Simulation summary

[DFT (r2SCAN)] AsCrFe in P-62m: plasma frequency = 1.96 eV, square root of the mean-square Fermi velocity = 1.73 ×10⁵ m/s, ρλ = 28.1 ×10⁻¹⁶ Ω m², minimum plasma frequency = 1.93 eV, highest plasma frequency ω_p in any direction = 2.02 eV, ρ × λ (best axis) = 24.6 ×10⁻¹⁶ Ω m² [expt.: plasma energy 0.879 eV (along c, 6 K, reflectance)]